{"formula": "CaRhCu4", "sg": "F-43m", "xc": "DFT (r2SCAN)", "remark": "metallic, and in good metals electrons carry most of the heat", "carrier thermal conductivity at 300 K according to the Wiedemann–Franz law [W/(m·K)]": 32, "K/G": 2.51, "vl [km/s]": 4.92, "vt [km/s]": 2.51, "average sound speed v_avg [km/s]": 2.81, "Debye temperature θD [K]": 347, "glass limit of κ_lat [W/(m·K)]": 0.95}
{"formula": "CaPd2Ge2", "sg": "I4/mmm", "xc": "DFT (r2SCAN)", "remark": "metallic, and in good metals electrons carry most of the heat", "carrier thermal conductivity at 300 K according to the Wiedemann–Franz law [W/(m·K)]": 31, "K/G": 3.11, "vl [km/s]": 4.42, "vt [km/s]": 2.10, "average sound speed v_avg [km/s]": 2.36, "Debye temperature θD [K]": 264, "glass limit of κ_lat [W/(m·K)]": 0.68, "observed": "Debye temperature 259 K (ThCr2Si2-type tetragonal, single crystal, calorimetric, low-temperature heat capacity)"}
{"formula": "LiPdH", "sg": "P4/mmm", "xc": "DFT (r2SCAN)", "remark": "metallic, and in good metals electrons carry most of the heat", "electronic thermal conductivity at 300 K from the Wiedemann–Franz law (PBEsol) [W/(m·K)]": 100, "K/G": 2.14, "vl [km/s]": 4.79, "vt [km/s]": 2.57, "average sound speed v_avg [km/s]": 2.87, "Debye temperature θD [K]": 395, "glass limit of κ_lat [W/(m·K)]": 1.2}
{"formula": "Ba2Au2SnAs", "sg": "P-6m2", "xc": "DFT (r2SCAN)", "remark": "metallic, and in good metals electrons carry most of the heat", "carrier thermal conductivity at 300 K according to the Wiedemann–Franz law [W/(m·K)]": 6.6, "K/G": 2.10, "vl [km/s]": 3.25, "vt [km/s]": 1.75, "average sound speed v_avg [km/s]": 1.96, "Debye temperature θD [K]": 188, "glass limit of κ_lat [W/(m·K)]": 0.39}
{"formula": "ScCoNiB2", "sg": "I-4m2", "xc": "DFT (r2SCAN)", "remark": "metallic, and in good metals electrons carry most of the heat", "carrier thermal conductivity at 300 K according to the Wiedemann–Franz law [W/(m·K)]": 75, "K/G": 1.42, "vl [km/s]": 8.32, "vt [km/s]": 5.02, "average sound speed v_avg [km/s]": 5.55, "Debye temperature θD [K]": 766, "glass limit of κ_lat [W/(m·K)]": 2.2}
{"formula": "δ′-Ti2N", "sg": "I41/amd", "case": "at 300 K", "xc": "DFT (r2SCAN)", "remark": "metallic, and in good metals electrons carry most of the heat; the lattice part leaves out scattering by electrons, so may be too high", "carrier thermal conductivity at 300 K according to the Wiedemann–Franz law [W/(m·K)]": 19, "lattice thermal conductivity along the a axis [W/(m·K)]": 48, "lattice thermal conductivity along the b axis [W/(m·K)]": 48, "lattice thermal conductivity along the c axis [W/(m·K)]": 45}
{"formula": "Sc2Ti2N3", "sg": "C2/m", "xc": "DFT (r2SCAN)", "remark": "metallic, and in good metals electrons carry most of the heat", "carrier thermal conductivity at 300 K according to the Wiedemann–Franz law [W/(m·K)]": 17, "K/G": 1.38, "vl [km/s]": 9.11, "vt [km/s]": 5.53, "average sound speed v_avg [km/s]": 6.11, "Debye temperature θD [K]": 795, "glass limit of κ_lat [W/(m·K)]": 2.1}
{"formula": "Pd4CuAu", "sg": "P4/mmm", "xc": "DFT (r2SCAN)", "remark": "metallic, and in good metals electrons carry most of the heat", "carrier thermal conductivity at 300 K according to the Wiedemann–Franz law [W/(m·K)]": 93, "K/G": 3.85, "vl [km/s]": 4.30, "vt [km/s]": 1.89, "average sound speed v_avg [km/s]": 2.13, "Debye temperature θD [K]": 259, "glass limit of κ_lat [W/(m·K)]": 0.75}
{"formula": "Ru4Al3B2", "sg": "P4/mmm", "xc": "DFT (r2SCAN)", "remark": "metallic, and in good metals electrons carry most of the heat", "carrier thermal conductivity at 300 K according to the Wiedemann–Franz law [W/(m·K)]": 43, "K/G": 1.94, "vl [km/s]": 7.12, "vt [km/s]": 3.93, "average sound speed v_avg [km/s]": 4.38, "Debye temperature θD [K]": 575, "glass limit of κ_lat [W/(m·K)]": 1.6}
{"formula": "GdMnSi", "sg": "P4/nmm", "xc": "DFT (r2SCAN)", "remark": "metallic, and in good metals electrons carry most of the heat", "electronic thermal conductivity at 300 K from the Wiedemann–Franz law (PBEsol) [W/(m·K)]": 7.5, "K/G": 1.33, "vl [km/s]": 4.86, "vt [km/s]": 2.97, "average sound speed v_avg [km/s]": 3.28, "Debye temperature θD [K]": 362, "glass limit of κ_lat [W/(m·K)]": 0.82}
{"formula": "Hf4ZnInN2", "sg": "P-6m2", "xc": "DFT (r2SCAN)", "remark": "metallic, and in good metals electrons carry most of the heat", "carrier thermal conductivity at 300 K according to the Wiedemann–Franz law [W/(m·K)]": 15, "K/G": 1.56, "vl [km/s]": 4.94, "vt [km/s]": 2.90, "average sound speed v_avg [km/s]": 3.22, "Debye temperature θD [K]": 379, "glass limit of κ_lat [W/(m·K)]": 0.94}
{"formula": "Sr2Ga3Al", "sg": "P-6m2", "xc": "DFT (r2SCAN)", "remark": "metallic, and in good metals electrons carry most of the heat", "carrier thermal conductivity at 300 K according to the Wiedemann–Franz law [W/(m·K)]": 24, "K/G": 1.32, "vl [km/s]": 4.62, "vt [km/s]": 2.84, "average sound speed v_avg [km/s]": 3.13, "Debye temperature θD [K]": 314, "glass limit of κ_lat [W/(m·K)]": 0.65}